Simulation summary

r²SCAN run on Be1 C1 Pa1 [Cmcm] finished: E_form = -0.4 eV atom⁻¹
GGA-PBEsol run on Al1 P3 Sb2 [I-4m2] finished: ρ = 4.056 g/cm^3, average nearest-neighbour interatomic distance = 2.505 angstrom, lattice parameter along the a axis = 3.816 angstrom, unit-cell edge length c = 20.44 angstrom, average distance from the Sb site to its 4 nearest neighbors = 2.671 angstrom
AMSET (r²SCAN's bands fitted to HSE06's, with spin-orbit coupling) run on SrPb3Ti4O12 [I4mm], temperature: 300, bands: hse06, carriers: holes, doping: 19 finished: μh (AMSET, 300 K) = 34 cm2/V·s, AMSET hole mobility along the second-best axis at 300 K = 41 cm2/V·s, POP share of the total hole scattering rate at 300 K (pure crystal) = 56 %, hole POP scattering rate at 300 K (undoped crystal) = 47.2 per ps, hole drift mobility μ computed using AMSET at a carrier density of 10¹⁹ cm⁻³ and 300 K = 54 cm2/V·s, σ (p = 10¹⁹ cm⁻³, 300 K, AMSET) = 86 S/cm
GGA-PBEsol run on Ag1 Al2 Ti1 [P4/mmm] finished: electronic density of states near the Fermi level (within about 0.4 eV) = 0.512 states/eV per atom
r²SCAN run on Cu2 Ga1 Li1 [Fm-3m] finished: ρ = 6.87 g/cm^3, cohesive energy (E_coh) = 3.24 eV atom⁻¹, N(EF) = 0.26 per eV per atom
PET-OMAD-S (machine-learned potential) run on RbMoRuAs2 [I-4m2], +1.6% uniaxial strain along [110] finished: total energy per atom referenced to zero strain = 1.489 meV per atom, axial stress under uniaxial loading (tensile positive) = 1.321 GPa
PBEsol with the coupling to phonons run on ScRhPdPb [I-4m2] finished: γ = 5.79 mJ/(mol K²)
r²SCAN run on K1 Sb1 Sn3 Te5 [Cm] finished: ρ = 5.56 g/cm^3, cohesive energy (E_coh) = 2.83 eV atom⁻¹
DFT-LDA run on La1 P4 Sc3 [Pm-3m] finished: B0 = 94 GPa
r²SCAN+U run on satterlyite (Fe2(PO4)(OH)) finished: largest atomic magnetic moment = 3.46 Bohr magnetons, Js = 0.00 T, energy of the lowest non-ferromagnetic order relative to the ferromagnetic state = -13 meV per magnetic atom
HSE06@PBE run on Ag1 P1 S4 Zn1 [I-4] finished: calculated bandgap energy = 3.6 eV; vs expt.: Ag1 P1 S4 Zn1 (Pna21): band gap = 2.76 eV (powder, optical gap)
r²SCAN with spin-orbit coupling run on Au1 Bi1 Te3 [R3m] finished: Fermi-surface-averaged spin splitting in r²SCAN = 106 meV
r²SCAN+U run on O4 Re1 V1 [I41md] finished: net magnetic moment μ = 0.7 μ_B/atom
r²SCAN run on Cu1 Mn2 O4 [C2/c] finished: ρ = 5.49 g/cm^3, E_hull (compound itself excluded from the hull) = 9 meV per atom; vs expt.: Cu1 Mn2 O4 (Fd-3m): density = 5270 kg/m³
r²SCAN run on Mo1 O6 Sr2 Zn1 [I4/m] finished: calculated bandgap energy = 2.5 eV; vs expt.: band gap = 2.7 eV (powder, diffuse reflectance)
r²SCAN run on O3 Rb1 [P21] finished: net magnetic moment μ = 0.0 μ_B/atom
r²SCAN run on Li2Ni4In2C [P4/mmm] finished: ρ = 6.85 g/cm^3, E_hull (compound itself excluded from the hull) = 61 meV per atom, cohesive energy (E_coh) = 3.91 eV atom⁻¹, N(EF) = 0.44 per eV per atom
GGA-PBEsol run on Ce1 Ni2 Sb2 [I4/mmm] finished: log10 of the Kondo temperature TK in K = -0.4, P(4f⁰) for Ce (Kondo model) = 1 %, mean 4f hybridization function Δ(E) between EF − 3 eV and EF = 71 meV
r²SCAN+U run on Fe1 K1 O2 [Pbca] finished: calculated bandgap energy = 3.6 eV
HSE run on Al1 Ge1 I2 La1 [R3m] finished: calculated minimum direct energy gap = 2.03 eV
r²SCAN run on K1 Lu1 O7 Ta2 [I-4m2] finished: calculated minimum direct energy gap = 3.43 eV
r²SCAN run on F6 Mg1 Ti1 [R-3] finished: mean atomic volume = 13 Å³/atom
r²SCAN run on H1 Li3 Ni1 [Pm-3m] finished: E_form = 0.1 eV atom⁻¹
r²SCAN run on ZnInAlO4 [R3m] finished: ρ = 5.76 g/cm^3, E_hull (compound itself excluded from the hull) = 53 meV per atom, cohesive energy (E_coh) = 4.98 eV atom⁻¹
r²SCAN+rVV10 run on AuHgP [F-43m] finished: ρ = 11.71 g/cm^3, cohesive energy (E_coh) = 2.34 eV atom⁻¹, N(EF) = 0.29 per eV per atom
GGA-PBEsol run on (001)-oriented cubic CoSe2 surface [Pa-3], 5.8 Å thick film finished: net magnetic moment μ = 0.3 μ_B/atom
r²SCAN run on Ag1 Br1 Sb2 Se3 [P21/m] finished: net magnetic moment μ = 0.0 μ_B/atom
r²SCAN run on Ba1 O6 Sr1 Ti2 [Amm2], N_O (site 3 of 3), doped with 16.7% nitrogen finished: net spin magnetisation per cell = 1 Bohr magnetons, largest on-site spin moment = 0.611 Bohr magnetons
r²SCAN run on Ge1 Ni2 P1 Sr1 [P4/nmm] finished: B0 = 66 GPa
r²SCAN run on BaLa2Cu6 [P6/mmm] finished: ρ = 6.68 g/cm^3, cohesive energy (E_coh) = 3.82 eV atom⁻¹, N(EF) = 0.67 per eV per atom
r²SCAN run on Ni3Sb [Pmmn] finished: ρ = 9.87 g/cm^3, E_hull (compound itself excluded from the hull) = 27 meV per atom, cohesive energy (E_coh) = 4.23 eV atom⁻¹, N(EF) = 0.70 per eV per atom
GGA-PBE run on PdPtF6 [R-3] finished: ρ = 6.09 g/cm^3, E_hull (compound itself excluded from the hull) = -68 meV per atom, cohesive energy (E_coh) = 3.31 eV atom⁻¹